DFT results

[r2SCAN+rVV10] AlPNCl5 [P-1]: Bader partial charge averaged over Al sites = 2.49 e, Bader partial charge averaged over P sites = 3.15 e, Bader partial charge averaged over N sites = -2.25 e, Bader partial charge averaged over Cl sites = -0.68 e
[DFT-r2SCAN] CdZr3 [Pm-3m]: ρ_calc = 7.267 g cm⁻³, ⟨d_NN⟩ = 3.148 angstrom, lattice parameter a = 4.452 angstrom, mean Cd-site bond distance (CN = 12) = 3.148 angstrom
[DFT-r2SCAN] Sr2AuN [R3m]: theoretical direct band gap with SOC = 0.80 eV
[r2SCAN+rVV10 with HSE06 band edges] Bi2Se2S [Pnma], S-on-Se antisite (SSe), Wyckoff 4c, x = 0.22, y = 0.25, z = 0.3, in the chemical potential limit that most favors the defect (remark: further charges may be stable): defect formation energy E^f for a mid-gap Fermi level = 0.03 eV
[DFT-r2SCAN] HfNbZn [Amm2]: resistivity–mean free path product along the worst axis = 21.5 ×10⁻¹⁶ Ω m²
[r2SCAN+U] CoEr2BaO5 [Immm]: Ba 5p orbital occupancy per atom = 5.9, mean energy of the filled barium 5p states measured from the valence band edge = -12.27 eV, Er 5d orbital occupancy per atom = 1.3, mean energy of the filled erbium 5d states measured from the valence band edge = -3.45 eV, Co 3d orbital occupancy per atom = 7.2, mean energy of the filled cobalt 3d states measured from the valence band edge = -2.88 eV
[DFT-r2SCAN] MnV3Ta2 [R-3m]: Ta 5d orbital occupancy per atom = 4.0, normalized first moment of the occupied Ta 5d projected density of states about E_F = -2.03 eV, V 3d orbital occupancy per atom = 4.0, normalized first moment of the occupied V 3d projected density of states about E_F = -1.75 eV, Mn 3d orbital occupancy per atom = 5.9, normalized first moment of the occupied Mn 3d projected density of states about E_F = -1.90 eV
[DFT-r2SCAN] TiPO4F [C2/c]: hole mass 13° off the a-axis = 3.8 m₀, b-axis hole mass m_h,b = 3.9 m₀, hole mass 13° off the ab-plane normal = 12 m₀
[r2SCAN+rVV10] MnPS3 (0 1 1) [C2/m], terminated by half a layer of S, with half a layer of S, MnP, half a layer of S and 2 S beneath: atom-projected moment m of the Mn atoms closest to the surface = 4.23 μ_B
[r2SCAN with HSE06 band edges] ilmenite-type SnMgO3 [R-3], Al substitutional on Sn (AlSn) (remark: further charges may be stable): (-1/0) level relative to the valence band maximum = 1.82 eV, (-1/0) level's depth below the conduction band minimum = 2.69 eV
[r2SCAN+rVV10] defect chalcopyrite Ga2ZnSe4: compression modulus = 48 GPa [experiment: Ga2ZnSe4 (defect stannite, I-42m): bulk modulus 47 GPa (powder, 300 K, high-pressure X-ray diffraction)]
[HSE06 fit to orders] Fe5LiO8 [P4332], transition: Curie: Curie temperature T_C in the mean-field approximation (energy-mapping method, HSE06) = 991 K, HSE06 Weiss constant from a fit to ordered spin states = -1036 K, spin-wave bandwidth (HSE06, total-energy mapping) = 123 meV, D_sw (HSE06 energy mapping) = 875 meV Å²
[DFT-r2SCAN] In3Sr9N2 [P-3m1]: DOS(E_F) = 0.12 per eV per atom
[r2SCAN+rVV10 shifted to the HSE06 gap] ZnLiK2Br5 [Cmc21]: n_a(589 nm) = 1.79, refractive index along the b axis at 589 nm = 1.78, refractive index for 589 nm light polarised parallel to the c-axis = 1.79
[DFT-PBEsol] MgSrGe [Pnma], Sb substitutional on Ge (SbGe), 1 out of 8: ΔE_sub = -0.44 eV
[r2SCAN + spin-orbit coupling] As2TeSe2 [C2/m] (remark: The undoped crystal's own electrons and holes change the coefficient by 10 μV/K or more up to 10¹⁸ per cm³ at 600 K and up to 10¹⁹ at 900 K, and the second set's often at heavier doping and lower temperature too. Those values, of which some even have their sign reversed, hang on the gap, and on giving electrons and holes the same relaxation time. r2SCAN usually makes a gap too narrow. HSE06 gives these bands a gap of 0.91 eV): undoped thermopower S at 600 K with relaxation time inversely proportional to the DOS = -535 μV K⁻¹, undoped thermopower S at 900 K with relaxation time inversely proportional to the DOS = -379 μV K⁻¹
[DFT-r2SCAN] Al2AgPtLa [P4/nmm]: La 5d projected DOS at the Fermi level (states/eV per La atom) = 1.00, La 4f projected DOS at the Fermi level (states/eV per La atom) = 0.082, Pt 5d projected DOS at the Fermi level (states/eV per Pt atom) = 0.24, Ag 4d projected DOS at the Fermi level (states/eV per Ag atom) = 0.079, Al 3p projected DOS at the Fermi level (states/eV per Al atom) = 0.67
[r2SCAN+rVV10] film of cubic LaSn3(100) on cubic CaO(100) (remark: this method failed a lab check: work of separation): work of separation = 1.10 J m⁻²
[DFT-PBEsol] Ga12Al6O2N13As3 [Cm], close pair: D(E) averaged from about 0.4 eV below to about 0.4 eV above E_F = 0.116 states/eV per atom
[DFT-r2SCAN] ZnFe7 [Fm-3m]: Bader partial charge averaged over Fe sites = 0.02 e, Bader partial charge averaged over Zn sites = -0.11 e
[HSE06+D3] Bi2OS2 [P4/nmm]: total magnetic moment per atom = 0.00 μB per atom
[DFT-r2SCAN] Sc2AsS [I41/amd]: compression modulus = 97 GPa
[PBEsol+DMFT] Ni3Mg2As [R-3m]: theoretical band gap = 0.00 eV
[r2SCAN+rVV10] Tl3CrSn2Se6 [C2/m]: formation energy per atom = -0.54 eV per atom
[r2SCAN+rVV10] Al2SrTe4 [Cccm]: absolute value of the nuclear quadrupole coupling constant of aluminum = 1.37 MHz, maximum aluminum nuclear quadrupole resonance (NQR) frequency = 0.396 MHz
[DFT-r2SCAN] Ba4TiIr2O10 [Cmc21]: O 2p orbital occupancy per atom = 5.0, mean energy of the filled oxygen 2p states measured from the valence band edge = -3.58 eV
[r2SCAN+rVV10] KAl2(PO4)2(OH)·4H2O [Pba2], (010) surface, ending in O over H, O (out of OH), H (out of OH) and O: surface energy averaged over both terminations = 0.74 J m⁻², filled surface-state position with respect to the VB maximum = 0.30 eV, half the trace of the mean surface stress tensor (tensile positive) = 0.4 N/m
[DFT-r2SCAN] Bi3NaO4Cl2 [Amm2]: theoretical band gap = 2.98 eV [experiment: Bi3NaO4Cl2 (alloy, I4/mmm): band gap 3.04 eV (UV-vis diffuse reflectance)]
[r2SCAN+U and HSE06] Li3CrO4 [P212121]: maximum e_33 over all directions = 0.02 C m⁻², largest longitudinal piezoelectric modulus d = 0.2 pC/N, highest shear-mode piezoelectric charge coefficient = 2.4 pC/N, absolute value of the hydrostatic piezoelectric charge coefficient = 0.0 pC/N, maximum longitudinal g coefficient = 3.0 mV m/N, (k_t²)_max = 0.0 %
[r2SCAN+rVV10] YbKSe2 [R-3m]: electric field gradient (EFG) V_zz at potassium nuclei = -1.56 ×10²¹ V/m², electric field gradient asymmetry η at the potassium nucleus = 0.01, absolute value of the nuclear quadrupole coupling constant of potassium = 2.28 MHz, maximum potassium nuclear quadrupole resonance (NQR) frequency = 1.14 MHz, electric field gradient (EFG) V_zz at selenium nuclei = 2.00 ×10²¹ V/m², electric field gradient asymmetry η at the selenium nucleus = 0.11
[DFT (LDA)] Bi3Sb2Se [P-3m1]: formation energy per atom = -0.07 eV per atom
[optPBE-vdW] C4H8I4Sn [P-421c], +1% biaxial strain in the (110) plane: E_strain = 0.080 meV/atom, average in-plane stress (tensile positive) = 0.167 GPa